{"formula": "LaNi2RuGa4", "sg": "R-3m", "xc": "DFT-r2SCAN", "L* (CIELAB colour)": 76, "CIELAB a* (+ red, − green)": 0.00, "color parameter b*": 1, "CIELAB chroma": 1}
{"formula": "ScVO3", "sg": "R-3", "case": "(01-12) slab", "xc": "DFT-r2SCAN", "VBM depth below vacuum [eV]": 3.2}
{"formula": "ZnCoF4", "sg": "C2/c", "xc": "r2SCAN+U", "E_above_hull [meV atom⁻¹]": 68, "density ρ [g/cm³]": 5.08}
{"formula": "CaMnO2", "sg": "Pmmn", "case": "at 2 GPa", "xc": "DFT-PBEsol", "volume per atom [Å³ per atom]": 12}
{"formula": "Mg3Pd2CuIn3", "sg": "P-62m", "xc": "DFT-r2SCAN", "interband ε_2 at 3 eV": 12, "interband ε_2 at 5 eV": 3.8}
{"formula": "C7H9N2NaO6", "sg": "P-1", "xc": "r2SCAN+SOC", "remark": "The undoped crystal's own electrons and holes change the coefficient by 10 μV/K or more up to 10¹⁸ per cm³ at 900 K, and the second set's often at heavier doping and lower temperature too. Those values hang on the gap, and on giving electrons and holes the same relaxation time. r2SCAN usually makes a gap too narrow. HSE06 gives these bands a gap of 2.17 eV; The holes are so heavy that they may hop rather than move in bands, which the calculation assumes", "Seebeck coefficient α at 900 K without doping [μV/K]": 733}
{"formula": "BaPdH6", "sg": "R-3m", "xc": "PET-MAD-S 1.6 (machine-learned potential)", "lowest zone-centre optic mode frequency (negative when imaginary) [cm⁻¹]": 105.2}
{"formula": "CmB3O6", "sg": "C2/c", "xc": "DFT-r2SCAN", "E_above_hull [meV atom⁻¹]": 16, "atomisation energy per atom [eV atom⁻¹]": 6.84, "density ρ [g/cm³]": 6.17, "total magnetic moment [μB per formula unit]": 0.00, "heat of formation with spin-orbit effects included [eV atom⁻¹]": -2.889}
{"formula": "CaY2Ag6", "sg": "P6/mmm", "xc": "DFT-r2SCAN", "Ca 3d projected DOS at the Fermi level (states/eV per Ca atom)": 0.40, "Y 4d projected DOS at the Fermi level (states/eV per Y atom)": 1.28, "Ag 4d projected DOS at the Fermi level (states/eV per Ag atom)": 0.039}
{"formula": "LaBiO2Te", "sg": "I4mm", "xc": "DFT-r2SCAN", "E_above_hull [meV atom⁻¹]": 51, "atomisation energy per atom [eV atom⁻¹]": 4.95, "density ρ [g/cm³]": 7.90, "heat of formation with spin-orbit effects included [eV atom⁻¹]": -2.023}
{"formula": "zircon-type hafnium(IV) silicate", "case": "Ti hopping between interstitial positions, +2 charge state, unpaired electrons: 2", "xc": "DFT-r2SCAN", "remark": "this method missed its lab check", "diffusion barrier along [0 0 1] [eV]": 0.29}
{"formula": "Mo3VS8", "sg": "P-6m2", "case": "pressure: 1.5 GPa", "xc": "rev-vdW-DF2", "volumetric strain [%]": -2.998}
{"formula": "Cs3I2Cl", "sg": "P-3m1", "xc": "r2SCAN+rVV10", "E_above_hull [meV atom⁻¹]": 49, "atomisation energy per atom [eV atom⁻¹]": 3.03, "density ρ [g/cm³]": 3.75, "heat of formation with spin-orbit effects included [eV atom⁻¹]": -1.925}
{"formula": "FeCd3Zn4Sn8Sb16", "sg": "I-4", "xc": "r2SCAN+rVV10", "largest site-resolved magnetic moment [μ_B]": 3.19, "net magnetization [T]": 0.00, "energy change from FM to the most stable non-FM ordering [meV per magnetic atom]": -13}
{"formula": "MgZn2O3", "sg": "P3m1", "case": "-1.2% [11-20] uniaxial strain", "xc": "GW (G₀W₀@r2SCAN)", "calculated direct band gap [eV]": 3.023, "measured": "MgZn2O3 (alloy, P63mc): band gap = 3.99 eV (film, optical transmission)"}
{"formula": "Ba2BiAlS5", "sg": "Cmc21", "xc": "r2SCAN+rVV10", "elastic tensor component C11 [GPa]": 96.6, "elastic tensor component C12 [GPa]": 30.2, "elastic tensor component C13 [GPa]": 37.0, "elastic tensor component C22 [GPa]": 66.7, "elastic tensor component C23 [GPa]": 36.1, "elastic tensor component C33 [GPa]": 62.1}